Computed values

| Compound | Symmetry | expt. | Theory | Result |
|---|---|---|---|---|
| Ca2NiTeO6 | P21/c | - | r2SCAN+U shifted to the HSE06 gap | refractive index at long wavelengths 1.94; electronic permittivity 3.75; refractive index at 589 nm 1.97; birefringence at long wavelengths 0.013; birefringence at 589 nm 0.013; Abbe number 35 |
| BaWN3 | P1 | - | r2SCAN shifted to the HSE06 gap | refractive index at long wavelengths 2.65; electronic permittivity 7.04; refractive index at 589 nm 2.95; birefringence at long wavelengths 0.398; birefringence at 589 nm 0.564; onset of direct absorption at 1 per μm 2.59 eV |
| barium zinc sulfide BaZnS$_2$ | Pnma, no. 62 | - | r2SCAN+rVV10 shifted to the HSE06 gap | refractive index at long wavelengths 2.28; electronic permittivity 5.20; refractive index at 589 nm 2.38; birefringence at long wavelengths 0.058; birefringence at 589 nm 0.058; Abbe number 17 |
| HgGeF3 | P-1 | - | r2SCAN+rVV10 shifted to the HSE06 gap | refractive index at long wavelengths 2.38; electronic permittivity 5.67; refractive index at 589 nm 2.33; birefringence at long wavelengths 1.439; birefringence at 589 nm 1.706; onset of direct absorption at 1 per μm 1.46 eV |
| Ra$_2$UO$_3$N | Immm, no. 71 | - | r2SCAN shifted to the HSE06 gap | refractive index at long wavelengths 2.10; electronic permittivity 4.42; refractive index at 589 nm 2.15; birefringence at long wavelengths 0.194; birefringence at 589 nm 0.220; Abbe number 29 |
| Tl$_2$GeAs$_2$S$_6$ | P$\bar{3}$, no. 147 | - | r2SCAN+rVV10 shifted to the HSE06 gap | refractive index at long wavelengths 2.96; electronic permittivity 8.75; refractive index at 589 nm 3.37; birefringence at long wavelengths 0.268; birefringence at 589 nm 0.493; onset of direct absorption at 1 per μm 1.49 eV |
| BiIn2Te4 | P4/nnc | - | r2SCAN+rVV10 shifted to the HSE06 gap | refractive index at long wavelengths 3.27; electronic permittivity 10.7; refractive index at 589 nm 4.16; birefringence at long wavelengths 0.165; birefringence at 589 nm 0.413; onset of direct absorption at 1 per μm 1.79 eV |
| HoScO2Se | P21/m | - | r2SCAN shifted to the HSE06 gap | refractive index at long wavelengths 2.28; electronic permittivity 5.22; refractive index at 589 nm 2.38; birefringence at long wavelengths 0.142; birefringence at 589 nm 0.175; Abbe number 18 |
| potassium sodium niobium bromide KNa$_2$NbBr$_8$ | P$\bar{1}$, no. 2 | - | r2SCAN+rVV10 shifted to the HSE06 gap | refractive index at long wavelengths 2.24; electronic permittivity 5.00; refractive index at 589 nm 2.64; birefringence at long wavelengths 0.098; birefringence at 589 nm 0.915; onset of direct absorption at 1 per μm 1.69 eV |
| potassium beryllium arsenide K$_4$BeAs$_2$ | R$\bar{3}$m, no. 166 | - | r2SCAN+rVV10 shifted to the HSE06 gap | refractive index at long wavelengths 2.18; electronic permittivity 4.76; refractive index at 589 nm 2.50; birefringence at long wavelengths 0.335; birefringence at 589 nm 0.540; onset of direct absorption at 1 per μm 2.42 eV |
| K$_4$Ru$_2$OF$_{10}$ | I4/mmm, no. 139 | - | r2SCAN shifted to the HSE06 gap | refractive index at long wavelengths 2.07; electronic permittivity 4.27; birefringence at long wavelengths 1.291; birefringence at 589 nm 2.735; onset of direct absorption at 1 per μm 2.47 eV |
| cesium potassium cadmium antimonide Cs$_2$K$_2$CdSb$_2$ | R$\bar{3}$m, no. 166 | - | r2SCAN+rVV10 shifted to the HSE06 gap | refractive index at long wavelengths 2.38; electronic permittivity 5.66; refractive index at 589 nm 3.20; birefringence at long wavelengths 0.611; birefringence at 589 nm 1.444; onset of direct absorption at 1 per μm 2.00 eV |
| aluminum iridium fluoride AlIrF$_6$ | R$\bar{3}$, no. 148 | - | r2SCAN shifted to the HSE06 gap | refractive index at long wavelengths 1.59; electronic permittivity 2.53; refractive index at 589 nm 1.60; birefringence at long wavelengths 0.008; birefringence at 589 nm 0.010; Abbe number 63 |
| K$_2$Pt(CN)$_4$Cl$_2$ | P2$_1$/c, no. 14 | - | r2SCAN shifted to the HSE06 gap | refractive index at long wavelengths 1.72; electronic permittivity 2.97; refractive index at 589 nm 1.76; birefringence at long wavelengths 0.066; birefringence at 589 nm 0.090; Abbe number 29 |
| NH$_4$Sn(HPO$_4$)F | Pnma, no. 62 | - | r2SCAN+rVV10 shifted to the HSE06 gap | refractive index at long wavelengths 1.75; electronic permittivity 3.06; refractive index at 589 nm 1.79; birefringence at long wavelengths 0.135; birefringence at 589 nm 0.185; Abbe number 22 |
| K$_3$H$_2$I | P$\bar{3}$m1, no. 164 | - | r2SCAN+rVV10 shifted to the HSE06 gap | refractive index at long wavelengths 1.67; electronic permittivity 2.80; refractive index at 589 nm 1.72; birefringence at long wavelengths 0.024; birefringence at 589 nm 0.027; Abbe number 21 |
| EuSnSi3O9 | P-6c2 | - | r2SCAN shifted to the HSE06 gap | refractive index at long wavelengths 1.66; electronic permittivity 2.76; refractive index at 589 nm 1.73; birefringence at long wavelengths 0.005; birefringence at 589 nm 0.003; onset of direct absorption at 1 per μm 2.36 eV |
| CaPb4S5 | Immm | - | r2SCAN shifted to the HSE06 gap with spin–orbit coupling | refractive index at long wavelengths 3.60; electronic permittivity 13.0; refractive index at 589 nm 4.27; birefringence at long wavelengths 0.281; birefringence at 589 nm 0.503; onset of direct absorption at 1 per μm 0.89 eV |
| cubic antiperovskite Ca$_3$PN | - | - | r2SCAN shifted to the HSE06 gap | refractive index at long wavelengths 2.62; electronic permittivity 6.84; refractive index at 589 nm 2.93; onset of direct absorption at 1 per μm 1.66 eV; calculated onset above band gap 0.04 eV; onset of direct absorption at 10 per μm 2.69 eV |
| ytterbium tungsten oxide Yb$_2$WO$_6$ | P2/c, no. 13 | - | r2SCAN shifted to the HSE06 gap | refractive index at long wavelengths 2.00; electronic permittivity 3.99; refractive index at 589 nm 2.03; birefringence at long wavelengths 0.073; birefringence at 589 nm 0.078; Abbe number 49 |
| lead bismuth telluride PbBi$_6$Te$_{10}$ | R$\bar{3}$m, no. 166 | - | r2SCAN+rVV10 shifted to the HSE06 gap | refractive index at long wavelengths 4.97; electronic permittivity 24.7; refractive index at 589 nm 7.39; birefringence at long wavelengths 0.195; birefringence at 589 nm 0.895; onset of direct absorption at 1 per μm 1.10 eV |
| wurtzite-stannite CZGS | Pmn2$_1$, no. 31 | Cu2ZnGeS4 (I-4): refractive index = 2.65 (at 886 nm, variable-angle spectroscopic ellipsometry); Cu2ZnGeS4 (phase not stated): electronic permittivity = 6.3 (Sellmeier extrapolation to infinite wavelength, spectroscopic ellipsometry) | r2SCAN shifted to the HSE06 gap | refractive index at long wavelengths 2.63; electronic permittivity 6.93; refractive index at 589 nm 2.93; birefringence at long wavelengths 0.112; birefringence at 589 nm 0.270; onset of direct absorption at 1 per μm 1.92 eV |
| Au$_7$P$_{10}$I | P$\bar{6}$2m, no. 189 | - | r2SCAN shifted to the HSE06 gap | refractive index at long wavelengths 3.58; electronic permittivity 12.8; refractive index at 589 nm 4.24; birefringence at long wavelengths 0.238; birefringence at 589 nm 0.771; onset of direct absorption at 1 per μm 1.43 eV |
| NaCaBr3 | R-3 | - | r2SCAN+rVV10 shifted to the HSE06 gap | refractive index at long wavelengths 1.73; electronic permittivity 2.99; refractive index at 589 nm 1.76; birefringence at long wavelengths 0.006; birefringence at 589 nm 0.007; Abbe number 35 |
| cesium vanadium fluoride CsVF$_5$ | C2/c, no. 15 | - | r2SCAN+U shifted to the HSE06 gap | refractive index at long wavelengths 1.53; electronic permittivity 2.34; refractive index at 589 nm 1.55; birefringence at long wavelengths 0.053; birefringence at 589 nm 0.041; Abbe number 26 |
| Cu$_2$SiSe$_3$ | Cc, no. 9 | - | r2SCAN shifted to the HSE06 gap | refractive index at long wavelengths 2.99; electronic permittivity 8.93; refractive index at 589 nm 3.48; birefringence at long wavelengths 0.133; birefringence at 589 nm 0.373; onset of direct absorption at 1 per μm 1.48 eV |
| LiCdPuO5 | C2/c | - | r2SCAN shifted to the HSE06 gap | refractive index at long wavelengths 2.16; electronic permittivity 4.68; refractive index at 589 nm 2.30; birefringence at long wavelengths 0.052; birefringence at 589 nm 0.053; Abbe number 9.2 |
| Gd(SeO$_3$)Cl | Pnma, no. 62 | - | r2SCAN shifted to the HSE06 gap | refractive index at long wavelengths 1.78; electronic permittivity 3.15; refractive index at 589 nm 1.80; birefringence at long wavelengths 0.090; birefringence at 589 nm 0.097; Abbe number 45 |
| beta-lead(II) phosphate | R$\bar{3}$m, no. 166 | Pb3(PO4)2 (C2/c): refractive index = 1.97 | r2SCAN+rVV10 shifted to the HSE06 gap | refractive index at long wavelengths 2.06; electronic permittivity 4.24; refractive index at 589 nm 2.11; birefringence at long wavelengths 0.022; birefringence at 589 nm 0.028; Abbe number 32 |
| Na2MnGeBr6 | R3 | - | r2SCAN+U+rVV10 shifted to the HSE06 gap | refractive index at long wavelengths 2.04; electronic permittivity 4.17; refractive index at 589 nm 2.14; birefringence at long wavelengths 0.003; birefringence at 589 nm 0.007; Abbe number 14 |
| SrLu2Se4 | Pnma | - | r2SCAN+rVV10 shifted to the HSE06 gap | refractive index at long wavelengths 2.51; electronic permittivity 6.28; refractive index at 589 nm 2.67; birefringence at long wavelengths 0.052; birefringence at 589 nm 0.073; onset of direct absorption at 1 per μm 3.06 eV |
| CsK3Tl2Br6 | C2/m | - | r2SCAN+rVV10 shifted to the HSE06 gap | refractive index at long wavelengths 1.80; electronic permittivity 3.23; refractive index at 589 nm 1.84; birefringence at long wavelengths 0.015; birefringence at 589 nm 0.017; Abbe number 24 |